Calculated properties

formula	space group	case	theory	remark	result	lab value
bilayer of VAgP$_2$Se$_6$	-	-	r²SCAN+rVV10	this method failed a lab check: work of separation	interfacial work of separation 0.262 J/m^2	-
amorphous germanium-tellurium-sulfur (36 at.% Ge, 39 at.% Te and 25 at.% S)	-	-	r²SCAN+rVV10	a learned potential made the glass	high-frequency dielectric constant 11.1; total static dielectric constant 21.3	-
Sc2NiAs	Amm2	-	DFT (r2SCAN)	-	density of states at the Fermi energy 0.44 per eV per atom	-
Rh$_2$Zr$_2$La	#139	-	DFT (r2SCAN)	-	ε″ (interband, 3 eV) 15; ε″ (interband, 5 eV) 11	-
AlCu$_4$Mg$_3$	#123	-	DFT (r2SCAN)	-	formation energy from the elements -0.11 eV atom⁻¹	-
AuCoS$_2$	#166	-	hybrid DFT (HSE06)	-	computed direct band gap 2.70 eV	-
Ni$_2$Y$_7$Te$_2$	#44	-	DFT (r2SCAN)	-	d ln μ/d ln V of the magnetic moment μ 1.32; bulk modulus B 61.5 GPa	-
Zr4PN3	P63/mmc	-	DFT (r2SCAN)	-	formation energy from the elements -1.77 eV atom⁻¹	-
amorphous silicon-selenium-sulfur (11 at.% Si, 39 at.% Se and 50 at.% S)	-	-	r²SCAN with HSE06's shift	a learned potential made the glass	n(1550 nm) 2.157	-
Zr$_2$Si	#139	-	DFT (r2SCAN)	-	number of electrons in occupied 4d states per Zr atom 3.2; occupied Zr 4d band center relative to the Fermi level -1.70 eV; number of electrons in occupied 3p states per Si atom 3.1; occupied Si 3p band center relative to the Fermi level -2.57 eV	-
Bi$_2$VLu	#107	-	r²SCAN+rVV10	-	V/N 26.1 Å3/atom	-
ZnAg$_2$AsSeS$_3$	#9	-	DFT (r2SCAN)	-	density 4.768 g cm⁻³; mean nearest-neighbour distance 2.343 Å; unit-cell parameter a 11.09 Å; unit cell dimension b 8.481 Å; unit-cell edge length c 7.865 Å; interaxial angle β in the conventional cell 90.19 deg	-
GaTi$_2$N MAX phase	-	-	DFT-PBEsol	-	shear modulus 119 GPa; Young's modulus (Y) 289 GPa	-
LiTaRuSi	F-43m	-	hybrid DFT (HSE06)	-	computed minimum direct energy gap 2.274 eV	-
Fe3As	Pm-3n	-	DFT (r2SCAN)	-	bulk elastic modulus 140 GPa	-
CoFeZr	#74	-	DFT (r2SCAN)	-	C$_{11}$ 230 GPa; C$_{12}$ 74.7 GPa; C$_{13}$ 121 GPa; C$_{22}$ 259 GPa; C$_{23}$ 105 GPa; C$_{33}$ 226 GPa	-
In$_2$BP$_3$O$_{12}$	#176	hole-type charge carriers	HSE06 with spin–orbit coupling	The holes are so heavy that they may hop rather than move in bands, which the calculation assumes	Seebeck coefficient (1e+18 cm⁻³ doping, 300 K) 756 μV/K; Seebeck coefficient (1e+19 cm⁻³ doping, 300 K) 558 μV/K; Seebeck coefficient (1e+20 cm⁻³ doping, 300 K) 360 μV/K; Seebeck coefficient (1e+21 cm⁻³ doping, 300 K) 169 μV/K	-
Al$_4$BaO$_7$	#31	absolute temperature 300 K	DFT (r2SCAN)	-	intragranular κ$_{lat}$ along the a axis (grain size 100 nm) 1.4 W/m·K; κ$_L$ along b in a single 100 nm grain 2.7 W/m·K; intragrain lattice thermal conductivity along c for a grain size of 100 nm 3.0 W/m·K	-
Mn$_2$Dy	#63	-	DFT (r2SCAN)	metallic, and in good metals electrons carry most of the heat	Pugh's ratio B/G 1.31; v$_l$ 3.76 km/s; transverse speed of sound 2.32 km/s; mean sound speed 2.56 km/s; θ$_D$ 283 K; κ$_{ph}$,min 0.65 W/m·K	-
Xe	#194	at 4 GPa	DD-r²SCANH	-	computed minimum direct energy gap 9.354 eV	Xe (Fm-3m) at ambient pressure: band gap = 9.3 eV (exciton series limit in absorption and reflection)
NiZr$_4$Si	#97	-	DFT (r2SCAN)	-	density of states at the Fermi energy 0.98 per eV per atom	-
Tl2Cu2SnSe4	C2/m	-	DFT-PBEsol	-	formation energy from the elements -0.32 eV atom⁻¹	-
wakefieldite (VYO$_4$)	-	-	WC	doubtful: it includes the strain energy of another functional's geometry	formation energy from the elements -3.26 eV atom⁻¹	-
RhCo$_4$Zr	#216	-	DFT (r2SCAN)	-	V/N 12.9 Å3/atom	-
MgS	#176	-	DFT (r2SCAN)	-	V/N 24.5 Å3/atom	MgS (Fm-3m): volume = 17.61 Å³/atom (diffraction)
IrRuW$_2$	#51	-	DFT (r2SCAN)	-	reflectance at 450 nm 61 %; reflectance at 550 nm 57 %; reflectance at 633 nm 58 %; reflectance at 650 nm 59 %	-
InTiPSe5	C2/m	-	r²SCAN+rVV10 shifted to the HSE06 gap	-	computed optical absorption onset relative to E$_g$ 0.43 eV; direct absorption edge (α = 10 μm⁻¹) 1.69 eV; direct-transition absorption coefficient α(589 nm) 15 per μm; limiting efficiency of a 0.5-micrometre-thick solar cell based on the direct absorption spectrum 17.1 %	-
TbIr3B2	P6/mmm	holes	hybrid DFT (HSE06)	-	Seebeck coefficient (1e+18 cm⁻³ doping, 300 K) -5 μV/K; Seebeck coefficient (1e+19 cm⁻³ doping, 300 K) -5 μV/K; Seebeck coefficient (1e+20 cm⁻³ doping, 300 K) -5 μV/K; Seebeck coefficient (1e+21 cm⁻³ doping, 300 K) -4 μV/K	-
TaWMo6	P4/mmm	-	DFT (r2SCAN)	-	worst-axis ρ$_{0λ}$ 11.7 ×10⁻¹⁶ Ω m²	-
GaNi$_2$Lu$_6$	#71	-	DFT (r2SCAN)	-	density 10.20 g cm⁻³; energy above the lowest-energy combination of other phases -11 meV per atom; E$_{coh}$ 4.63 eV atom⁻¹; DOS at E$_F$ 0.70 per eV per atom	-
PbGe$_8$Si$_3$	#156	-	DFT (LDA)	-	min. optical phonon freq. at Γ (imag. as negative) 34.53 cm^-1	-
CuC$_4$H$_4$O$_4$·H$_2$O	#2	-	derived from the RPA on the spins' coupling (on r²SCAN+U's orbitals)	-	E$_{FM}$ − E$_{AFM}$ for the lowest antiparallel configuration (RPA) 13 meV per magnetic atom	-